| Compound | Symmetry | Case | Method | Remark | Result | expt. |
|---|---|---|---|---|---|---|
| Y4Si3(1 1 0) surface | I-43d | top layer a half layer of Si, then YSi | r2SCAN | - | average surface energy of the two slab faces 1.47 J/m2; directionally averaged mean tensile surface stress f 0.1 N/m | - |
| Sn2IF3 | Cmcm | electrons as charge carriers | HSE06 + SOC | - | largest ratio of power factor to scattering time at 300 K with a thermopower of at least 100 μV/K in magnitude 18 ×10¹⁰ W/(m K² s) | - |
| yttrium metaborate | Ibam | - | r2SCAN shifted to the HSE06 gap | - | a-axis refractive index at 589 nm 1.70; refractive index at 589 nm for light polarized along b 1.72; index of refraction for c-polarized light (589 nm) 1.73 | - |
| BaLa2ZnS5 | I4/mcm | V_S, crystallographic site 4c, frac. coords. [0, 0, 0] | HSE06 | further charges may be stable | E(+2/+1) - E_VBM 2.20 eV; E_CBM - E(+2/+1) 0.13 eV | - |
| CuCo2Sn2 | Pmma | - | PET-OMat-S (machine-learned potential) | - | isotropic shear modulus μ (Hill approximation) 57.41 GPa; Young's modulus E in the Hill approximation 150.0 GPa; Poisson's ratio (Voigt–Reuss–Hill average) 0.306; longitudinal sound speed in the polycrystalline material 4.800 km s⁻¹; speed of sound (shear waves, polycrystal) 2.536 km s⁻¹; θD^el 337.9 K | - |
| Li2Sn3Br8 | C2/m | - | r2SCAN+rVV10 | - | 5s-projected electron count per Sn site in the occupied bands 2.0; band center ε_5s − E_VBM of occupied Sn states -4.96 eV; 5p-projected electron count per Sn site in the occupied bands 1.4; 4p-projected electron count per Br site in the occupied bands 5.4; band center ε_4p − E_VBM of occupied Br states -2.37 eV | - |
| CsAgO(110)/V2O5(001) junction | - | - | r2SCAN+rVV10 | - | W_sep 0.654 J/m2; minimum atom–atom distance between film and substrate 2.71 Å; interface dipole Δ -4.19 eV | - |
| dhcp samarium | P6_3/mmc | - | r2SCAN | - | volume per atom 34 Å3/atom | Sm (R-3m): volume 33.12 Å³/atom (diffraction) |
| columbite-type magnesium metavanadate | - | H_i | r2SCAN with HSE06 band edges | - | PL band width W(300 K) for hole capture by the 0 state 0.66 eV | - |
| HgCdS2 | P3m1 | - | r2SCAN+rVV10 and r2SCAN | - | 11 component of the elastic stiffness tensor in Voigt notation 82.9 GPa; 12 component of the elastic stiffness tensor in Voigt notation 55.8 GPa; 13 component of the elastic stiffness tensor in Voigt notation 47.8 GPa; 33 component of the elastic stiffness tensor in Voigt notation 93.1 GPa; 44 component of the elastic stiffness tensor in Voigt notation 12.0 GPa; 14 component of the elastic stiffness tensor in Voigt notation 0.1 GPa | - |
| Ba2PdPt4Ge3 | P-4m2 | - | r2SCAN | - | worst-axis resistivity scaling figure of merit ρ0 × λ 40.7 ×10⁻¹⁶ Ω m² | - |
| La3Sb2Se | P-3m1 | - | r2SCAN+rVV10 | - | volume per atom 33 Å3/atom | - |
| Mg2GaSbN4 | Pmn21 | - | r2SCAN | signs depend on the cell's orientation | piezo coefficient d15 6.1 pC/N; piezo coefficient d24 4.2 pC/N; piezo coefficient d31 2.2 pC/N; piezo coefficient d32 4.1 pC/N; piezo coefficient d33 -7.0 pC/N | - |
| Sr10FeRu4O20 | I4/m | - | r2SCAN+U | - | logarithmic volume derivative of the magnetic moment 0.05; inverse volume compressibility 140 GPa | - |
| Ca3Au2Ga4 | C2/m | - | r2SCAN | - | volume-normalized absorption cross section of a small nanosphere in water (400–700 nm) 20 μm²/μm³; volume-normalized absorption cross section of a small nanosphere in water (700–1350 nm) 5.1 μm²/μm³ | - |
| KFeInF6 | C2/c | - | r2SCAN+U | - | density-of-states mass of conduction electrons 0.41 m_0; 300 K effective density of conduction-band states NC 6.6e+18 cm⁻³; CB1–CB2 separation within the CBM spin channel 0.60 eV; energy of the opposite-spin conduction band minimum above the CBM 0.13 eV; hole density-of-states effective mass 27 m_0; valence band effective density of states Nv at 300 K 3.6e+21 cm⁻³ | - |